DFT results

formula & space group & theory & result & measured \\
\hline
Ce1 Cl6 K1 Tl2 & No. 14 & HSE06 & largest magnitude of the magnetisation integrated over one Ce-centred atomic sphere 0.98 μB & - \\
La$_2$Mo$_2$O$_7$ & Pnnm & HSE06 & largest magnitude of the magnetisation integrated over one Mo-centred atomic sphere 0.68 μB & - \\
NbTe$_2$ & Fmm2 & HSE06 & largest magnitude of the magnetisation integrated over one Nb-centred atomic sphere 0.69 μB & - \\
MgMn$_5$Cr(PO$_4$)$_6$ & P1 & HSE06 & largest magnitude of the magnetisation integrated over one Mn-centred atomic sphere 4.25 μB; largest magnitude of the magnetisation integrated over one Cr-centred atomic sphere 2.40 μB & - \\
EuCrO$_3$ & Pnma & HSE06 & largest magnitude of the magnetisation integrated over one Eu-centred atomic sphere 5.92 μB; largest magnitude of the magnetisation integrated over one Cr-centred atomic sphere 2.40 μB & ordered moment = 2.4 μB (for Cr, 3.5 K, neutron powder diffraction) \\
Ra$_2$UTiO$_6$ & I4/mmm & HSE06 & largest magnitude of the magnetisation integrated over one U-centred atomic sphere 0.88 μB; largest magnitude of the magnetisation integrated over one Ti-centred atomic sphere 0.68 μB & - \\
PbU$_3$O$_8$ & P-1 & HSE06 & largest magnitude of the magnetisation integrated over one U-centred atomic sphere 1.69 μB & - \\
RbTlNiBr4 & P21/m & HSE06 & largest magnitude of the magnetisation integrated over one Ni-centred atomic sphere 1.65 μB & - \\
Sr3Pb3Cu3O8Cl & Pm & HSE06 & largest magnitude of the magnetisation integrated over one Cu-centred atomic sphere 0.70 μB & - \\
Ni6GeSe2 & I4mm & HSE06 & largest magnitude of the magnetisation integrated over one Ni-centred atomic sphere 0.94 μB; largest magnitude of the magnetisation integrated over one Se-centred atomic sphere 0.11 μB & - \\
Ba$_7$Ta$_3$O$_{15}$ & P1 & HSE06 & largest magnitude of the magnetisation integrated over one O-centred atomic sphere 0.51 μB & - \\
Ti$_3$Te$_2$Se$_2$ & C2/m & HSE06 & largest magnitude of the magnetisation integrated over one Ti-centred atomic sphere 1.21 μB & - \\
Li2UF5 & Pmmn & HSE06 & largest magnitude of the magnetisation integrated over one U-centred atomic sphere 2.53 μB & - \\
C$_{13}$H$_{13}$CuN$_3$O$_3$ & P2$_1$ & HSE06 & largest magnitude of the magnetisation integrated over one Cu-centred atomic sphere 0.72 μB & - \\
SrFeBP$_2$O$_8$(OH)$_2$ & C2/c & HSE06 & largest magnitude of the magnetisation integrated over one Fe-centred atomic sphere 4.11 μB & - \\
Li$_4$ZnReO$_6$ & C2 & HSE06 & largest magnitude of the magnetisation integrated over one Re-centred atomic sphere 0.44 μB & - \\
Na$_5$Fe$_3$F$_{14}$ & P4/mnc & HSE06 & largest magnitude of the magnetisation integrated over one Fe-centred atomic sphere 4.11 μB; largest magnitude of the magnetisation integrated over one F-centred atomic sphere 0.11 μB & Na5Fe3F14 (γ, P42212): ordered moment = 5.2 μB (for Fe, neutron diffraction) \\
Cl6 In1 V1 Y1 & No. 163 & HSE06 & largest magnitude of the magnetisation integrated over one V-centred atomic sphere 2.50 μB & - \\
CaBiCr$_2$O$_8$ & F222 & HSE06 & largest magnitude of the magnetisation integrated over one Cr-centred atomic sphere 0.75 μB & - \\
BaHf$_2$F$_{11}$ & Ibam & HSE06 & largest magnitude of the magnetisation integrated over one F-centred atomic sphere 0.16 μB & - \\
NiTa$_2$F$_{12}$ & P-1 & HSE06 & largest magnitude of the magnetisation integrated over one Ni-centred atomic sphere 1.77 μB & - \\
CsK$_2$CrF$_6$ & P2$_1$/c & HSE06 & largest magnitude of the magnetisation integrated over one Cr-centred atomic sphere 2.44 μB & - \\
K$_6$PaO$_6$ & R-3 & HSE06 & largest magnitude of the magnetisation integrated over one O-centred atomic sphere 0.15 μB & - \\
Ba$_2$NbMoO$_6$ & Fm-3m & HSE06 & largest magnitude of the magnetisation integrated over one Mo-centred atomic sphere 1.59 μB & - \\